Calculated properties

Q: What does r2SCAN meta-GGA give for ZnTiN2 in I-42d (at 300 K)?
A: The lattice thermal conductivity within one 100 nm grain (a) is 11 W/(m K), the lattice thermal conductivity within one 100 nm grain (b) is 11 W/(m K) and the lattice thermal conductivity within one 100 nm grain (c) is 12 W/(m K).

Task: estimate the Boltzmann equation in r²SCAN+rVV10, with Al's mass set to 62 result for AlIn₂Sb₃ in I-4m2, no. 119 (temperature: 300, mass of: Al, mass: 62.0).
Answer: share of the lattice thermal conductivity that is tunnelling between modes at 300 K by the Boltzmann equation in r2SCAN, with one element's mass changed 0.65 %, share of the heat-carrying phonons' scattering that is by four-phonon collisions at 300 K by the Boltzmann equation in r2SCAN, with one element's mass changed 20.6 %, free path beyond which half of the heat is carried at 300 K by the Boltzmann equation in r2SCAN, with one element's mass changed 215.1 nm, lattice thermal conductivity along a at 300 K by the Boltzmann equation in r2SCAN, with one element's mass changed 12.97 W/(m K), lattice thermal conductivity along b at 300 K by the Boltzmann equation in r2SCAN, with one element's mass changed 12.97 W/(m K) and lattice thermal conductivity along c at 300 K by the Boltzmann equation in r2SCAN, with one element's mass changed 8.19 W/(m K)

Q: What does HSE06 hybrid DFT give for Na₂PuS₄Sn in P2/m, no. 10?
A: The theoretical band gap is 0.00 eV.

Q: What does DFT-LDA give for B2 ruthenium monoaluminide (-0.5% equibiaxial strain in (110))?
A: The volume is 12.9 Å³/atom.
In experiments on unstrained RuAl (Pm-3m), the volume is 13.39 Å³/atom (diffraction).